{"formula": "phenakite (beryllium orthosilicate)", "lab value": "C33 = 391 GPa (phenacite, single crystal, 298 K), C44 = 91.4 GPa", "xc": "DFT-LDA", "elastic modulus C33 [GPa]": 403, "elastic modulus C44 [GPa]": 85.9, "elastic modulus C66 [GPa]": 92.9}
{"formula": "wurtzite cadmium monosulfide", "sg": "P63mc, No. 186", "lab value": "C33 = 93.8 GPa (hexagonal, single crystal, constant electric field), C44 = 15 GPa (greenockite, 298 K), C66 = 16.05 GPa (hexagonal, single crystal)", "xc": "SCAN", "elastic modulus C33 [GPa]": 92.8, "elastic modulus C44 [GPa]": 15.5, "elastic modulus C66 [GPa]": 16.3}
{"formula": "Y2CuO4", "sg": "I4/mmm, No. 139", "xc": "r2SCAN meta-GGA", "elastic modulus C33 [GPa]": 266.8, "elastic modulus C44 [GPa]": 30.95, "Poisson's ratio ν_H in the Hill approximation": 0.315, "isotropic aggregate V_P [km s⁻¹]": 6.522, "transverse elastic wave velocity in the polycrystal [km s⁻¹]": 3.388, "Debye temperature derived from elastic moduli [K]": 489.3}
{"formula": "TaTi2AlB", "sg": "P4/mmm, No. 123", "xc": "DFT-LDA", "elastic modulus C33 [GPa]": 387.6, "elastic modulus C44 [GPa]": 65.24, "Poisson's ratio ν_H in the Hill approximation": 0.258, "isotropic aggregate V_P [km s⁻¹]": 6.432, "transverse elastic wave velocity in the polycrystal [km s⁻¹]": 3.674, "Debye temperature derived from elastic moduli [K]": 492.6}
{"formula": "SrPdIrGe2", "sg": "I-4m2, No. 119", "xc": "DFT (PBEsol)", "elastic modulus C33 [GPa]": 121.2, "elastic modulus C44 [GPa]": 59.39, "directionally averaged bare plasma frequency [eV]": 4.145, "ħω_p,ab [eV]": 4.068, "c-axis Drude plasma frequency [eV]": 4.295, "direction-averaged resistivity scaling figure of merit (ρ_0λ) [10⁻¹⁶ Ω m²]": 14.20}
{"formula": "Ge3SeTe2", "sg": "P3m1, No. 156", "xc": "DFT (PBEsol)", "elastic modulus C33 [GPa]": 57.03, "elastic modulus C44 [GPa]": 39.36, "Poisson's ratio ν_H in the Hill approximation": 0.216, "isotropic aggregate V_P [km s⁻¹]": 3.800, "transverse elastic wave velocity in the polycrystal [km s⁻¹]": 2.287, "Debye temperature derived from elastic moduli [K]": 258.6}
{"formula": "Sr3Ga", "sg": "P4/mmm, No. 123", "xc": "HSE12s", "elastic modulus C33 [GPa]": 25.49, "elastic modulus C44 [GPa]": 14.48, "Poisson's ratio ν_H in the Hill approximation": 0.225, "isotropic aggregate V_P [km s⁻¹]": 3.187, "transverse elastic wave velocity in the polycrystal [km s⁻¹]": 1.899, "Debye temperature derived from elastic moduli [K]": 179.1}
{"formula": "rock-salt YbS", "sg": "Fm-3m", "xc": "vdW-DF-cx", "elastic modulus C33 [GPa]": 195, "elastic modulus C44 [GPa]": 39.8, "elastic modulus C66 [GPa]": 39.8}
{"formula": "Zr2V2W3", "sg": "R-3m", "xc": "DFT (PBEsol)", "elastic modulus C33 [GPa]": 297.0, "elastic modulus C44 [GPa]": 55.45, "Poisson's ratio ν_H in the Hill approximation": 0.384, "isotropic aggregate V_P [km s⁻¹]": 4.702, "transverse elastic wave velocity in the polycrystal [km s⁻¹]": 2.039, "Debye temperature derived from elastic moduli [K]": 270.8}
{"formula": "skutterudite LaRu4P12", "xc": "r2SCANh", "elastic modulus C33 [GPa]": 326, "elastic modulus C44 [GPa]": 120, "elastic modulus C66 [GPa]": 120}
{"formula": "GaGeSb", "sg": "P-3m1, No. 164", "xc": "DFT (PBEsol)", "elastic modulus C33 [GPa]": 108.9, "elastic modulus C44 [GPa]": 29.25, "Poisson's ratio ν_H in the Hill approximation": 0.259, "Vickers hardness H_V from an empirical formula [GPa]": 4.706, "isotropic aggregate V_P [km s⁻¹]": 4.191, "transverse elastic wave velocity in the polycrystal [km s⁻¹]": 2.389}
{"formula": "FeOCl (iron(III) oxychloride)", "sg": "Pmmn, No. 59", "xc": "vdW-DF-cx", "elastic modulus C33 [GPa]": 19.3, "elastic modulus C44 [GPa]": 9.2, "elastic modulus C66 [GPa]": 45.9}
{"formula": "Nb4Ag", "sg": "I4/m, No. 87", "case": "in the Mo4Ag lattice", "xc": "DFT (PBEsol)", "elastic modulus C33 [GPa]": 347.1, "elastic modulus C44 [GPa]": 84.64, "Poisson's ratio ν_H in the Hill approximation": 0.369, "isotropic aggregate V_P [km s⁻¹]": 5.944, "transverse elastic wave velocity in the polycrystal [km s⁻¹]": 2.712, "Debye temperature derived from elastic moduli [K]": 363.9}
{"formula": "Ta2SiC", "sg": "P63/mmc, No. 194", "xc": "DFT (PBEsol)", "elastic modulus C33 [GPa]": 360.6, "elastic modulus C44 [GPa]": 214.5, "Poisson's ratio ν_H in the Hill approximation": 0.279, "isotropic aggregate V_P [km s⁻¹]": 5.707, "transverse elastic wave velocity in the polycrystal [km s⁻¹]": 3.159, "Debye temperature derived from elastic moduli [K]": 439.9}
{"formula": "CaAgZnSi2", "sg": "I-4m2", "xc": "HSE06 hybrid DFT", "elastic modulus C33 [GPa]": 154.6, "elastic modulus C44 [GPa]": 57.58, "Poisson's ratio ν_H in the Hill approximation": 0.236, "isotropic aggregate V_P [km s⁻¹]": 5.475, "transverse elastic wave velocity in the polycrystal [km s⁻¹]": 3.219, "Debye temperature derived from elastic moduli [K]": 400.4}
{"formula": "Cu2ZnTiS4", "sg": "I-42m", "xc": "AM05", "elastic modulus C33 [GPa]": 96.13, "elastic modulus C44 [GPa]": 21.82, "Poisson's ratio ν_H in the Hill approximation": 0.389, "isotropic aggregate V_P [km s⁻¹]": 5.086, "transverse elastic wave velocity in the polycrystal [km s⁻¹]": 2.165, "Debye temperature derived from elastic moduli [K]": 274.2}